Crystal; Symmetry; Case; Functional; Remark; Result; experiment
SrSnS3; Pnma; (100) surface, ending in S over Sr; DFT (r2SCAN); -; S surface-atom displacement along the outward normal, referenced to the slab center 0.04 Å; -
monoclinic GeSi4H2Br; C2/m; -; r²SCAN+rVV10; -; "mass density 2.60 g cm⁻³; decomposition energy ΔE_d (compound minus competing phases) 56 meV atom⁻¹; crystal binding energy relative to isolated atoms 3.78 eV per atom"; -
Mg2FeRh5B2; P4/mbm; -; DFT (r2SCAN); -; "electric field gradient V_zz at Mg -0.40 ×10²¹ V/m²; EFG asymmetry (Mg) 0.01; Mg quadrupolar coupling constant C_Q (absolute value) 1.93 MHz; highest ν_NQR(Mg) 0.579 MHz; electric field gradient V_zz at Fe -2.44 ×10²¹ V/m²; EFG asymmetry (Fe) 0.48"; -
tetragonal SrScPd2Al; I-4m2; -; hybrid DFT (HSE06); without LO-TO splitting; ω_max(Γ) 281 1/cm; -
tetragonal YZrRu2; P4/mmm; -; DFT (r2SCAN); -; "N_4d(E_F) of Y in states/(eV·Y atom) 0.22; N_4d(E_F) of Zr in states/(eV·Zr atom) 0.29; N_4d(E_F) of Ru in states/(eV·Ru atom) 0.30"; -
monoclinic ordered CdSnSb1.5As0.5; C2; -; HSE06 + spin-orbit coupling; -; "S (undoped, τ ∝ 1/DOS, 300 K) -91 μV K⁻¹; S (undoped, τ ∝ 1/DOS, 600 K) -54 μV K⁻¹; S (undoped, τ ∝ 1/DOS, 900 K) -41 μV K⁻¹"; -
tetragonal CdIn2Se4; I-42m; -; r²SCAN+rVV10; -; "electric field gradient V_zz at Cd 0.56 ×10²¹ V/m²; EFG asymmetry (Cd) 0.11"; -
orthorhombic LaNi2Al5; Immm; -; DFT (r2SCAN); -; "unscreened plasma frequency 4.9 eV; root-mean-square Fermi velocity 0.71 ×10⁶ m/s; N_↑(E_F) + N_↓(E_F) 0.31 per eV per atom; electron-phonon coupling strength 0.25; transport electron-phonon coupling constant 0.24; phonon energy ħω where cumulative λ_tr(ω) reaches λ_tr/2 22 meV"; -
ω-Ti; -; -; DFT (r2SCAN); -; mean atomic volume 17.0 Å^3/atom; Ti (P63/mmc): volume = 17.66 Å³/atom (diffraction)
orthorhombic V12Fe3Ni; Pmmm; -; r²SCAN + spin-orbit coupling; -; "orbital moment of Ni for c-axis magnetisation 0.000 μ_B; μ_orb of Ni (spins ∥ b) 0.002 μ_B"; -
Mg2Al2Te2S3; P-3m1; -; hybrid DFT (HSE06); -; "theoretical smallest direct band-gap energy E_g,dir 3.65 eV; theoretical electronic band gap E_g with SOC included 2.69 eV"; -
orthorhombic Mn2ScO5; Pbam; -; r²SCAN+U; -; "electric field gradient V_zz at Sc -3.95 ×10²¹ V/m²; EFG asymmetry (Sc) 0.66; Sc quadrupolar coupling constant C_Q (absolute value) 21.0 MHz; highest ν_NQR(Sc) 4.30 MHz"; -